DFT results

GeAs2O5 (No. 62)
functional: HSE
theoretical band gap: 2.86 eV

RbAuH2 (No. 140)
functional: r²SCAN
theoretical band gap: 1.79 eV

Mg2Cd2HgTe5 (Imm2), +1.6% biaxial strain in the (100) plane
functional: r²SCAN
lowest zone-center optical phonon frequency (negative if imaginary): 23.87 cm⁻¹
relative permittivity εr (electronic contribution, averaged over directions): 7.000
orientationally averaged refractive index in the long-wavelength limit: 2.646

monoclinic La2Ti2O7, point defect V_{La}, site 2a at 0.23 0.59 0.4, in the growth that favours it most
functional: r2SCAN with HSE06 band edges
remark: further charges may be stable
formation energy for EF in the middle of the band gap: 1.71 eV

NdCrTeO6 (P-31c)
functional: r2SCAN+U
neodymium 5d occupation number per atom: 1.0
occupied Nd 5d band centre relative to the VBM: -3.73 eV
chromium 3d occupation number per atom: 4.1
occupied Cr 3d band centre relative to the VBM: -1.90 eV
tellurium 5s occupation number per atom: 0.7
occupied Te 5s band centre relative to the VBM: -9.85 eV

Rb3SeO4F (No. 140)
functional: SevenNet-0 (machine-learned potential)
lowest zone-center optical phonon frequency (negative if imaginary): 40.76 cm⁻¹

BaCaIr2Si2 (No. 99)
functional: r2SCAN+rVV10
imaginary dielectric function ε2 (interband only) at 0.5 eV: 24
imaginary dielectric function ε2 (interband only) at 0.75 eV: 21
imaginary dielectric function ε2 (interband only) at 1 eV: 16
imaginary dielectric function ε2 (interband only) at 1.25 eV: 15
imaginary dielectric function ε2 (interband only) at 1.5 eV: 14
imaginary dielectric function ε2 (interband only) at 2 eV: 13

natrochalcite NaCu2H3S2O10
functional: r²SCAN
electron effective mass along the b axis: 11 m₀

La2Pt (I4/mcm), on the lattice of La2Ni
functional: WC
density of states within about 0.2 eV of the Fermi energy: 1.118 states/eV per atom

CsTl2YI6 (No. 146)
functional: r2SCAN+rVV10
theoretical band gap: 3.20 eV

GeO (Pmn21)
functional: r2SCAN+rVV10
electron effective mass along the a axis: 0.36 m₀
electron effective mass along the b axis: 0.44 m₀
c-axis electron effective mass: 0.46 m₀

LiGdP4O12 (No. 15)
functional: r²SCAN
elastic modulus c11: 129 GPa
elastic modulus c12: 36.6 GPa
elastic modulus c13: 38.3 GPa
elastic modulus c22: 134 GPa
elastic modulus c23: 12.7 GPa
elastic modulus c33: 113 GPa

PbSn0.75Hf0.25O3/BaZrO3 heterostructure, strained to PbSn0.75Hf0.25O3 (001)
functional: a dielectric-dependent hybrid + spin-orbit coupling
valence band step from BaZrO3 to PbSn0.75Hf0.25O3: 0.894 eV
theoretical band gap of PbSn0.75Hf0.25O3: 3.80 eV
theoretical band gap of BaZrO3: 5.31 eV

YW2B6 (P6/mmm)
functional: r2SCAN+rVV10
formation enthalpy: -0.30 eV atom⁻¹

TmFeO3(121) surface (No. 62), O-terminated, with 2 O, O and O beneath
functional: r2SCAN+U
remark: 4f levels left out
filled surface-state position with respect to the VB maximum: 0.57 eV
azimuthally averaged tensile surface stress: 1.4 N/m

Cd2TeO5 (No. 15)
functional: r²SCAN
E_above_hull: 13 meV atom⁻¹
atomisation energy per atom: 3.58 eV atom⁻¹
ρ: 6.97 g/cm3
formation enthalpy with spin-orbit coupling: -1.244 eV atom⁻¹

Dy2AlS (Cmcm)
functional: r²SCAN
incompressibility: 80 GPa

MnIrB (P-62m), (20-21) surface
functional: r²SCAN
E_surf: 2.07 J/m²

Hg3STe2 (No. 44)
functional: GGA-PBEsol
Hill shear modulus: 14.35 GPa
VRH-averaged elastic modulus E: 39.04 GPa
VRH Poisson's ratio: 0.360
longitudinal sound speed in the polycrystalline material: 2.885 km/s
vt (polycrystal): 1.349 km/s
ΘD (elastic): 143.6 K

BaMgPdGe2 (I-4m2)
functional: r²SCAN
shortest Ge–Ge bond length: 2.62 Å
shortest Mg–Ge bond length: 2.68 Å
shortest Pd–Ge bond length: 2.68 Å
shortest Ba–Ge bond length: 3.44 Å

Pb3CdSe4 (No. 12), -1.5% biaxial strain in the (010) plane
functional: r²SCAN
remark: doubtful
static dielectric constant κ: 109.9

Rb2Pu2O7 (No. 74)
functional: r2SCAN+U
avg. Bader charge (Rb): 0.88 e
avg. Bader charge (Pu): 2.73 e
avg. Bader charge (O): -1.03 e

Sr2Au4SnSi3 (P-4m2)
functional: r²SCAN
zz component of the Sr electric-field-gradient tensor in its principal axis system: 2.45 ×10²¹ V/m²
quadrupole asymmetry parameter for strontium: 0.09
abs(CQ) for Sr: 18.1 MHz
position of the highest-frequency peak in the strontium NQR spectrum: 3.01 MHz
zz component of the Sn electric-field-gradient tensor in its principal axis system: -15.1 ×10²¹ V/m²
quadrupole asymmetry parameter for tin: 0.00

Ca3MgS4 (No. 123)
functional: r²SCAN
remark: without LO-TO splitting
highest Γ-point phonon frequency: 339 cm⁻¹

Ba4Y2Cu5PdO14 (Pmmm)
functional: r2SCAN+U
Ba-5d N(EF) per eV per Ba atom: 0.034
Y-4d N(EF) per eV per Y atom: 0.007
Cu-3d N(EF) per eV per Cu atom: 0.18
Pd-4d N(EF) per eV per Pd atom: 0.91
O-2p N(EF) per eV per O atom: 0.36

GaTiTaO6 (No. 102)
functional: r²SCAN
E_above_hull: 24 meV atom⁻¹
atomisation energy per atom: 6.49 eV atom⁻¹
ρ: 6.81 g/cm3
formation enthalpy with spin-orbit coupling: -2.875 eV atom⁻¹

Y3ScO6 (R-3), O vacancy, site 18f at 0.03 0.21 0.4
functional: r2SCAN with HSE06 band edges
remark: further charges may be stable
spectral width of the emission at T = 300 K (h⁺ capture, initial q = +1): 0.65 eV

PbYbF7 (No. 4)
functional: r²SCAN
magnitude of the spin contribution to the ytterbium magnetic moment in the presence of SOC: 0.89 Bohr magnetons
total spin magnetic moment with spin-orbit coupling: 0.91 μB per formula unit

YbPO4 (No. 141)
functional: revPBE
atomic volume: 12.5 Å3/atom
experiment: volume = 11.52 Å³/atom (diffraction)

MgHfPd (P4/nmm)
functional: GGA-PBEsol
magnetic moment: 0.00 μB/atom

B2NP (No. 160), +4.5% biaxial strain in the (10-10) plane
functional: DFT-LDA
theoretical band gap: 0.00 eV

normal spinel Mg2TiO4 (No. 227), point defect Al_{Ti}
functional: HSE
remark: further charges may be stable
acceptor ionization energy (0/-1): 1.16 eV
(0/-1) thermodynamic transition level below the conduction band edge: 5.14 eV